Nb4Rh4As3P [Pm, No. 6] / DFT (PBEsol) / energy of formation -0.74 eV per atom
NbSeCl3 [P2/c, No. 13], Nb vacancy defect, in the growth that favours it most / r2SCAN+rVV10 with HSE06 band edges / formation energy with Fermi level at valence band top (charge -1) 2.63 eV / formation energy with Fermi level at valence band top (charge -2) 4.24 eV / formation energy with Fermi level at valence band top (charge -3) 6.39 eV
W3NbC2Si2 [P3m1] / PBEsol+DMFT / largest lasting moment of a d shell in the paramagnet 0.081 μB / largest instantaneous moment of a d shell 1.690 μB / mass enhancement of the quasiparticles 1.016
Ba2Sn [Pnma, No. 62] / r2SCAN meta-GGA / nearest neighbours (Ba–Sn) 3.49 Å
Ca3Co4O9 [P1, No. 1] / r2SCAN+U / effective density of valence states at 300 K 9.6e+20 per cm³ / distance to the next valence band of its spin 0.01 eV / distance to the valence top of the other spin 0.00 eV
Y6Mg23Te [Fm-3m, No. 225] / r2SCAN meta-GGA / shear modulus 23.0 GPa / Young's modulus 58.9 GPa / Poisson ratio 0.28 / density 2.75 g/cm³ / hydrostatic bulk modulus 44.7 GPa / universal anisotropy index 1.5
LaSF [P63/mmc, No. 194] / r2SCAN meta-GGA / volume 19.6 Å³ per atom [expt.: LaSF (P4/nmm): volume = 18.96 Å³/atom (diffraction)]
BaRhPdAs2 [I-4m2, No. 119] / r2SCAN meta-GGA / resistivity times mean free path along worst axis 31.4 ×10⁻¹⁶ Ω m²
NdP3O9 [C2221, No. 20] / r2SCAN meta-GGA / elastic constant (C44) 14.7 GPa / elastic constant (C55) 21.8 GPa / elastic constant (C66) 32.7 GPa
Cs2ThI4Br2 [C2/m, No. 12] / r2SCAN+rVV10 / mean electron mass 5.80 electron masses
ZrRu6P4 [P-6m2, No. 187] / r2SCAN meta-GGA / states at the Fermi level per eV per atom of its element (Zr 4d) 0.18 / states at the Fermi level per eV per atom of its element (Ru 4d) 0.51 / states at the Fermi level per eV per atom of its element (P 3p) 0.11
Sc2ZnGa2 [P4/mbm, No. 127] / r2SCAN meta-GGA / reflectance (450 nm) 51 % / reflectance (550 nm) 51 % / reflectance (633 nm) 53 % / reflectance (650 nm) 55 %
alpha-MoGe2, Cu as a dilute alloying solute / r2SCAN meta-GGA / heat of solution of Cu 1.58 eV / heat of solution of Cu at saturation 1.58 eV / change of volume by one atom of Cu -1.7 Å³
AlAg [P-6m2, No. 187], 1 + 1 superlattice / r2SCAN meta-GGA / calculated band gap 0.00 eV
TaO(PO4) [P4/n, No. 85], at 600 K / r2SCAN meta-GGA / frequency below which heat is carried in 100 nm grains (50%) 107 cm-1 / frequency below which heat is carried in 100 nm grains (90%) 757 cm-1
ZnVO3F [P21/m, No. 11] / r2SCAN meta-GGA / gap slope with pressure -20.6 meV/GPa / calculated gap slope with log volume 2.53 eV / calculated least direct gap slope with log volume 2.22 eV / hydrostatic bulk modulus 123 GPa
TaWGeSi3 [P4mm, No. 99], -0.8% biaxial strain in the (100) plane / HSE06 hybrid DFT / calculated band gap 0.00 eV
HfZnAl [P63/mmc] / r2SCAN meta-GGA / elastic constant (C11) 236 GPa / elastic constant (C12) 58.3 GPa / elastic constant (C13) 80.6 GPa / elastic constant (C33) 197 GPa / elastic constant (C44) 109 GPa
YSbO4 [C2/c, No. 15] / r2SCAN meta-GGA / energy above hull 41 meV/atom / cohesive energy 5.59 eV/atom / density 6.13 g/cm³ / formation energy with spin-orbit coupling -2.582 eV/atom
La3PdAu3 [Imm2, No. 44] / r2SCAN meta-GGA / colour CIELAB (L*) 72 / colour CIELAB (a*) 6 / colour CIELAB (b*) 3 / colour CIELAB (C*) 7
SrLa3Se4 [Cmmm, No. 65] / r2SCAN+rVV10 / resistivity times mean free path along worst axis 21.1 ×10⁻¹⁶ Ω m²
Re3Pd5 [P2/m], on the lattice of Mn3Pd5 / r2SCAN meta-GGA / density of states within about 0.4 eV of the Fermi level 1.152 states/eV per atom
TaFe4Ni15 [P4/mmm, No. 123] / r2SCAN meta-GGA / mean Bader basin volume (Ta) 12.1 Å³ / mean Bader basin volume (Fe) 10.2 Å³ / mean Bader basin volume (Ni) 11.3 Å³
SiBr4 [I-43m], at 1 GPa / HSE06+BSE / binding energy of the lowest direct exciton 1.541 eV / refractive index at 589 nm with excitons 1.894